ScWO4 (space group No. 2) / r2SCAN / G-modulus: 85 GPa / E-modulus: 223 GPa
Ag5Bi (space group No. 65) / r2SCAN / G-modulus: 19.7 GPa / E-modulus: 54.9 GPa / transverse contraction ratio: 0.39 / density: 10.7 g/cm³ / bulk modulus (K): 84.7 GPa / universal anisotropy factor AU: 0.78
Zr3ZnN (space group No. 63) / r2SCAN / G-modulus: 84 GPa / E-modulus: 210 GPa
Mg2HfZr3N6 (space group No. 156) / r2SCAN / G-modulus: 127 GPa / E-modulus: 315 GPa
Ti4GaAs (space group No. 124) / r2SCAN / G-modulus: 92.1 GPa / E-modulus: 225 GPa / transverse contraction ratio: 0.22 / density: 5.76 g/cm³ / bulk modulus (K): 134 GPa / universal anisotropy factor AU: 0.17
Zn2AuInSn2Te8 (space group No. 16) / r²SCAN+rVV10 / G-modulus: 17 GPa / E-modulus: 45 GPa
YAuSnS3 (space group No. 63) / r2SCAN / G-modulus: 22.4 GPa / E-modulus: 58.1 GPa / transverse contraction ratio: 0.30 / density: 5.69 g/cm³ / bulk modulus (K): 44.6 GPa / universal anisotropy factor AU: 1.4
Ti2N2F (space group I4/mmm) / r2SCAN / G-modulus: 122 GPa / E-modulus: 310 GPa / transverse contraction ratio: 0.27 / density: 4.51 g/cm³ / bulk modulus (K): 223 GPa / universal anisotropy factor AU: 1.8
BiSb3Te6 (space group R3m) / r²SCAN+rVV10 / G-modulus: 20 GPa / E-modulus: 49 GPa; vs experiment: Bi0.5Sb1.5Te3 (alloy, R-3m): shear modulus 21.1 GPa (initial sample before powdering, 4 mass% excess Te, ultrasonic), Young's modulus 42 GPa (polycrystal, hot pressed, PEM)
Ni5HfO4(BO3)2 (space group No. 55) / r²SCAN+U / G-modulus: 71 GPa / E-modulus: 188 GPa
Ca5Zn2Al (space group I4/mcm) / r2SCAN / G-modulus: 15.8 GPa / E-modulus: 40.6 GPa / transverse contraction ratio: 0.28 / density: 2.49 g/cm³ / bulk modulus (K): 30.9 GPa / universal anisotropy factor AU: 1.3
Ag3Sn (space group Pm-3m) / r2SCAN / G-modulus: 22.7 GPa / E-modulus: 62.8 GPa / transverse contraction ratio: 0.38 / density: 9.73 g/cm³ / bulk modulus (K): 88.0 GPa / universal anisotropy factor AU: 0.41; vs experiment: Ag3Sn (Cu3Ti type (oP8), Pmmn): density 9.93 g/cm³; Ag3Sn (Pmmn): Young's modulus 75 GPa (nanoindentation)
altaite (PbTe) / r²SCAN+rVV10 / G-modulus: 28 GPa / E-modulus: 69 GPa; vs experiment: shear modulus 22.6 GPa, Young's modulus 56 GPa (cubic, 293 K, polycrystal average from single-crystal data)
RhPt6Sn (space group No. 123) / r2SCAN / G-modulus: 58.8 GPa / E-modulus: 163 GPa / transverse contraction ratio: 0.38 / density: 18.4 g/cm³ / bulk modulus (K): 234 GPa / universal anisotropy factor AU: 0.30
Cs2LiGaF6 (space group No. 164) / r2SCAN / G-modulus: 13 GPa / E-modulus: 34 GPa
GaAsSe (space group No. 6) / r2SCAN / G-modulus: 21 GPa / E-modulus: 51 GPa
Y4Ni3Pt (space group No. 6) / r2SCAN / G-modulus: 22.8 GPa / E-modulus: 62.9 GPa / transverse contraction ratio: 0.38 / density: 7.30 g/cm³ / bulk modulus (K): 84.7 GPa / universal anisotropy factor AU: 1.8
orthorhombic HoRhO3 / r2SCAN / G-modulus: 79 GPa / E-modulus: 211 GPa
SrBiAuSe3 (space group No. 11) / r²SCAN+rVV10 / G-modulus: 21.2 GPa / E-modulus: 55.5 GPa / transverse contraction ratio: 0.31 / density: 7.79 g/cm³ / bulk modulus (K): 47.5 GPa / universal anisotropy factor AU: 3.0
Sc4Co3Ag (space group P4/mmm) / r2SCAN / G-modulus: 54.7 GPa / E-modulus: 137 GPa / transverse contraction ratio: 0.26 / density: 5.78 g/cm³ / bulk modulus (K): 94.2 GPa / universal anisotropy factor AU: 0.04
Nb2NiZn (space group No. 123) / r2SCAN / G-modulus: 52.6 GPa / E-modulus: 143 GPa / transverse contraction ratio: 0.36 / density: 8.61 g/cm³ / bulk modulus (K): 174 GPa / universal anisotropy factor AU: 3.5
SrCu2S2 (space group I4/mmm) / r2SCAN / G-modulus: 28.6 GPa / E-modulus: 76.3 GPa / transverse contraction ratio: 0.34 / density: 5.20 g/cm³ / bulk modulus (K): 77.1 GPa / universal anisotropy factor AU: 1.4
Sr4Au9In13 (space group No. 187) / r2SCAN / G-modulus: 20.7 GPa / E-modulus: 56.2 GPa / transverse contraction ratio: 0.36 / density: 9.54 g/cm³ / bulk modulus (K): 67.3 GPa / universal anisotropy factor AU: 0.13
SrMg6Zn4 (space group No. 187) / r2SCAN / G-modulus: 28.8 GPa / E-modulus: 71.2 GPa / transverse contraction ratio: 0.24 / density: 3.53 g/cm³ / bulk modulus (K): 45.2 GPa / universal anisotropy factor AU: 0.21